DFT results

When hexagonal Mg₂Sb₃Zr₃ in P6₃/mcm is calculated with HSE06, the computed band gap is 0.00 eV.
When trigonal F₆HfKNa in P3̄1c is calculated with HSE06, the computed band gap is 9.41 eV.
Experimentally, BN (3-layer polytype, R3m) at ambient pressure has an optical gap of 5.95 eV (8 K, micro-photoluminescence). We ran HSE06 on rhombohedral boron nitride (at p = 4.5 GPa) and found that its computed band gap is 5.17 eV.
In experiments on NbS2 (P63/mmc), the band gap is 0 eV (a metal, no gap). When 1T-niobium disulfide in P3̄m1 is calculated with rev-vdW-DF2, the computed band gap is 0.00 eV.
We ran r²SCAN on rhombohedral Y₂Zn₁₇ in R3̄m ((0001)-plane biaxial strain: +1.2%) and found that its computed band gap is 0.00 eV.
We ran HSE06 on C6H4Cl4GaNSTe in P-1 and found that its computed band gap is 1.58 eV.
We ran HSE06 on triclinic Ba₈BiF₄₀Rh₇ in P1̄ and found that its computed band gap is 3.13 eV.
When trigonal Al₂O₆PbZr in P3̄m1 is calculated with HSEsol, the computed band gap is 1.88 eV.
When orthorhombic ordered Sc₀.₅In₀.₂₅Al₀.₂₅N in Cmmm ((100)-plane biaxial strain: -1%) is calculated with r2SCAN0, the computed band gap is 3.02 eV.
When orthorhombic carbon diselenide in Pbcn is calculated with MGGAC, the computed band gap is 2.87 eV.
When Pd3SnO8 in P2/m is calculated with HSE06, the computed band gap is 2.19 eV.
When orthorhombic BeOsSi in Pnma is calculated with HSE06, the computed band gap is 1.20 eV.
We ran r²SCAN on orthorhombic Ge₄Pd₄Tm₃ in Immm (remark: 4f levels left out) and found that its computed band gap is 0.00 eV.
When cubic As₄GeS₈ in F4̄3m is calculated with HSE06, the computed band gap is 1.48 eV.
When Pb2Zn2SeTe3 in P-4m2 (on the lattice of Cd2Zn2SeTe3) is calculated with r²SCAN (remark: doubtful: the gap is so narrow that the bands may be crossed or inverted), the computed band gap is 0.11 eV.
We ran HSE06 on cubic ordered Cs₁.₈₇₅K₀.₁₂₅TaI₆ in F4̄3m and found that its computed band gap is 1.00 eV.